Q: What does BEEF-vdW give for Tl2Hg3Te4 [C2/c]?
A: The lattice constant a is 13.508 Å, the b lattice parameter is 7.515 Å, the unit cell dimension c is 14.922 Å and the β is 117.37 degrees.

Q: What does DFT-r2SCAN give for BaSeI [Immm]?
A: The lattice constant a is 4.676 Å, the b lattice parameter is 6.824 Å, the unit cell dimension c is 15.66 Å, the crystal density is 4.561 g/cc and the average nearest-neighbor distance is 3.090 Å.

Task: estimate the DFT-r2SCAN result for orthorhombic AgC$_{2}$N$_{3}$ [Pnma, #62] (-1% uniaxial strain along [001]).
Answer: lattice constant a 16.12 Å, b lattice parameter 3.552 Å, unit cell dimension c 6.146 Å, crystal density 3.282 g/cc, average nearest-neighbor distance 1.338 Å and distance from carbon to the closest atom in its first coordination shell 1.167 Å
As measured, AgC2N3 (Pnma) has a = 16.133, b = 3.612, c = 5.983 Å (diffraction, on the paper's own axes).

Q: What does rev-vdW-DF2 give for trigonal CsO$_{12}$Se$_{2}$Ta$_{3}$ [P$\bar{3}$m1, #164]?
A: The lattice constant a is 5.579 Å and the unit cell dimension c is 10.492 Å.
In the lab, CsO12Se2Ta3 (P-3m1) shows a = 5.515, c = 10.571 Å (293 K, diffraction).

Task: estimate the HSEsol result for orthorhombic Ba$_{2}$O$_{4}$Si.
Answer: lattice constant a 7.434 Å, b lattice parameter 5.735 Å and unit cell dimension c 10.156 Å
In experiments on Ba2O4Si (Pnma), a = 7.513, b = 5.772, c = 10.225 Å (diffraction, on the paper's own axes).

Task: estimate the DFT-r2SCAN result for Y2Ag [P-62m].
Answer: lattice constant a 7.579 Å, unit cell dimension c 4.985 Å, crystal density 5.739 g/cc, average nearest-neighbor distance 2.932 Å, distance from yttrium to the closest atom in its first coordination shell 2.827 Å and maximum distance from Y to its first-shell neighbors 3.993 Å

Q: What does HSEsol give for sursassite Al$_{3}$H$_{3}$Mn$_{2}$O$_{14}$Si$_{3}$?
A: The lattice constant a is 8.585 Å, the b lattice parameter is 5.712 Å, the unit cell dimension c is 9.597 Å and the β is 109.19 degrees.

Q: What does DFT-r2SCAN give for KHg4Bi3 [P4/mmm] (-4.5% biaxial strain in the (001) plane)?
A: The lattice constant a is 5.481 Å, the unit cell dimension c is 8.650 Å, the crystal density is 9.382 g/cc, the average nearest-neighbor distance is 3.133 Å, the distance from mercury to the closest atom in its first coordination shell is 3.004 Å and the maximum distance from Hg to its first-shell neighbors is 3.158 Å.

Q: What does DFT-r2SCAN give for Pb$_{Al}$ in monoclinic Al$_{2}$B$_{5}$N$_{7}$ [C2, #5] (1 in 6)?
A: The lattice constant a is 8.743 Å, the b lattice parameter is 3.891 Å, the unit cell dimension c is 6.104 Å, the mean dopant–neighbour distance over the 4 closest atoms is 2.104 Å and the atomic volume change ΔΩ/Ω$_{0}$ is 3.993 %.

Task: estimate the DFT-r2SCAN result for NbSe3 [P21/m].
Answer: lattice constant a 10.329 Å, b lattice parameter 3.511 Å, unit cell dimension c 15.839 Å and β 109.10 degrees

Q: What does DFT-r2SCAN give for Sr$_{Y}$ in rhombohedral H$_{6}$RhY [R$\bar{3}$m, #166] (1 in 8)?
A: The lattice constant a is 4.450 Å, the unit cell dimension c is 11.70 Å, the mean dopant–neighbour distance over the 12 closest atoms is 2.551 Å and the atomic volume change ΔΩ/Ω$_{0}$ is 1.755 %.

Q: What does DFT-r2SCAN give for tetragonal SiTiZr [I4/mmm, #139]?
A: The lattice constant a is 3.778 Å, the unit cell dimension c is 14.76 Å, the crystal density is 5.271 g/cc and the average nearest-neighbor distance is 2.710 Å.

Task: estimate the DFT-PBEsol result for Ce2O2S [P-3m1] (+2% biaxial strain in the (0001) plane).
Answer: lattice constant a 3.985 Å, unit cell dimension c 6.581 Å, crystal density 6.316 g/cc, average nearest-neighbor distance 2.429 Å, distance from sulfur to the closest atom in its first coordination shell 2.945 Å and maximum distance from S to its first-shell neighbors 2.945 Å
In experiments on Ce2O2S (A-type rare earth oxide, P-3m1), a = 4.004, c = 6.872 Å. In experiments on unstrained Ce2O2S (P-3m1), the density is 6 g/cm³ (293 K).

Q: What does DFT-r2SCAN give for orthorhombic PbTi$_{5}$ [Cmmm, #65] (+0.5% biaxial strain in the (001) plane)?
A: The lattice constant a is 4.119 Å, the b lattice parameter is 13.30 Å, the unit cell dimension c is 4.008 Å, the crystal density is 6.755 g/cc, the average nearest-neighbor distance is 2.851 Å and the distance from titanium to the closest atom in its first coordination shell is 2.840 Å.

Q: What does DFT-r2SCAN give for rhombohedral AlNb$_{2}$Ru$_{4}$Ti [R$\bar{3}$m, #166] (-2% biaxial strain in the (0001) plane)?
A: The lattice constant a is 4.280 Å, the unit cell dimension c is 21.93 Å, the crystal density is 9.520 g/cc, the average nearest-neighbor distance is 2.629 Å, the distance from aluminum to the closest atom in its first coordination shell is 2.634 Å and the maximum distance from Al to its first-shell neighbors is 2.739 Å.

Q: What does BLYP give for OsSe2 [Pa-3]?
A: The lattice constant a is 6.136 Å.
In experiments on it, a = 5.946 Å (pyrite type, X-ray diffraction).

Task: estimate the DFT-PBEsol result for hexagonal MgSn$_{5}$ [P$\bar{6}$2m, #189] (+2.25% uniaxial strain along [0001]).
Answer: lattice constant a 5.660 Å, unit cell dimension c 5.540 Å, crystal density 6.675 g/cc, average nearest-neighbor distance 3.242 Å, maximum distance from Sn to its first-shell neighbors 3.360 Å and average lateral strain -0.531 %

Task: estimate the DFT-r2SCAN result for monoclinic NP$_{3}$Pt$_{2}$ [P2$_{1}$, #4].
Answer: lattice constant a 5.525 Å, b lattice parameter 5.536 Å, unit cell dimension c 5.570 Å, crystal density 9.689 g/cc, average nearest-neighbor distance 2.043 Å and interaxial angle β in the conventional cell 90.44 degrees

Task: estimate the DFT-r2SCAN result for tetragonal F$_{2}$Fe$_{2}$OSe$_{2}$Sr$_{2}$ [I4/mmm, #139] (at 8 GPa).
Answer: lattice constant a 4.012 Å, unit cell dimension c 17.57 Å, crystal density 5.859 g/cc, average nearest-neighbor distance 2.334 Å, distance from strontium to the closest atom in its first coordination shell 2.422 Å and maximum distance from Sr to its first-shell neighbors 2.422 Å

Task: estimate the DFT-PBE result for EuGa2Se4 [Fddd].
Answer: lattice constant a 12.935 Å, b lattice parameter 21.487 Å and unit cell dimension c 21.761 Å
Experimentally, EuGa2Se4 (Fddd) has a = 12.736, b = 21.336, c = 21.579 Å (diffraction, on the paper's own axes).

Q: What does r²SCAN+rVV10 give for triclinic O$_{3}$SnTi [P$\bar{1}$, #2]?
A: The lattice constant a is 5.061 Å, the b lattice parameter is 5.061 Å and the unit cell dimension c is 7.445 Å.

Task: estimate the DFT-r2SCAN result for PdS2 [Pnnm].
Answer: lattice constant a 4.819 Å, b lattice parameter 5.760 Å, unit cell dimension c 3.839 Å, crystal density 5.316 g/cc, average nearest-neighbor distance 2.161 Å and distance from sulfur to the closest atom in its first coordination shell 2.023 Å
In the lab, PdS2 (phase not stated) shows a density of 4.92 g/cm³ (phase prepared at 63 kbar, 1450 C, pycnometry).

Task: estimate the DFT-PBEsol result for monoclinic F$_{2}$HgMn [C2/m, #12] (+3% biaxial strain in the (001) plane).
Answer: lattice constant a 15.17 Å, b lattice parameter 3.399 Å, unit cell dimension c 5.937 Å, crystal density 6.437 g/cc, average nearest-neighbor distance 2.466 Å and distance from mercury to the closest atom in its first coordination shell 3.399 Å

Task: estimate the DFT-r2SCAN result for monoclinic Fe$_{2}$S$_{2}$SeTe [Pm, #6] (at 12 GPa).
Answer: lattice constant a 4.671 Å, b lattice parameter 3.475 Å, unit cell dimension c 5.597 Å, crystal density 7.008 g/cc, average nearest-neighbor distance 2.259 Å and distance from selenium to the closest atom in its first coordination shell 2.276 Å

Task: estimate the DFT-r2SCAN result for monoclinic Ga$_{2}$In$_{2}$PSb$_{3}$ [Cm, #8] (at 1.5 GPa).
Answer: lattice constant a 14.35 Å, b lattice parameter 4.332 Å, unit cell dimension c 7.505 Å, crystal density 5.533 g/cc, average nearest-neighbor distance 2.543 Å and distance from gallium to the closest atom in its first coordination shell 2.355 Å

Task: estimate the DFT-r2SCAN result for rhombohedral Br$_{6}$MgV [R$\bar{3}$, #148] (+1.5% biaxial strain in the (0001) plane).
Answer: lattice constant a 6.563 Å, unit cell dimension c 17.34 Å, crystal density 4.271 g/cc, average nearest-neighbor distance 2.521 Å, distance from magnesium to the closest atom in its first coordination shell 2.686 Å and maximum distance from Mg to its first-shell neighbors 2.686 Å

Q: What does DFT-r2SCAN give for cubic Ir$_{2}$Si [Fm$\bar{3}$m, #225]?
A: The lattice constant a is 5.610 Å, the crystal density is 15.52 g/cc, the average nearest-neighbor distance is 2.429 Å and the shortest interatomic contact is 2.429 Å.
Measurements on Ir2Si (Pnma) find a density of 17.066 g/cm³ (X-ray).

Task: estimate the DFT-r2SCAN result for wurtz-stannite CdCu$_{2}$S$_{4}$Si.
Answer: lattice constant a 7.610 Å, b lattice parameter 6.437 Å and unit cell dimension c 6.235 Å
Experimentally, it has a = 7.609, b = 6.481, c = 6.249 Å (single crystal, 296 K, single-crystal XRD, on the paper's own axes).

Q: What does DFT-PBEsol give for orthorhombic CoNi$_{4}$Pt$_{3}$ [Imm2, #44] (+2% biaxial strain in the (100) plane)?
A: The lattice constant a is 3.496 Å, the b lattice parameter is 3.783 Å, the unit cell dimension c is 15.07 Å, the crystal density is 14.65 g/cc, the average nearest-neighbor distance is 2.520 Å and the distance from platinum to the closest atom in its first coordination shell is 2.534 Å.

Task: estimate the DFT-r2SCAN result for trigonal C$_{2}$NbTa [P$\bar{3}$m1, #164] (at 12 GPa).
Answer: lattice constant a 3.640 Å, unit cell dimension c 8.758 Å, crystal density 9.841 g/cc, average nearest-neighbor distance 2.102 Å, distance from carbon to the closest atom in its first coordination shell 2.102 Å and maximum distance from C to its first-shell neighbors 2.203 Å

Q: What does DFT-r2SCAN give for Na2IrF6 [P-31m] (at 5 GPa)?
A: The lattice constant a is 5.297 Å, the unit cell dimension c is 4.508 Å, the crystal density is 5.339 g/cc, the average nearest-neighbor distance is 1.993 Å, the distance from iridium to the closest atom in its first coordination shell is 1.936 Å and the maximum distance from Ir to its first-shell neighbors is 1.936 Å.

Task: estimate the DFT-r2SCAN result for δ-AuSn.
Answer: lattice constant a 4.357 Å, unit cell dimension c 5.595 Å, crystal density 11.39 g/cc and average nearest-neighbor distance 2.838 Å
Measurements on it find a = 4.31, c = 5.5 Å (NiAs type, composition may deviate from nominal) and a density of 11.74 g/cm³ (δ, NiAs type).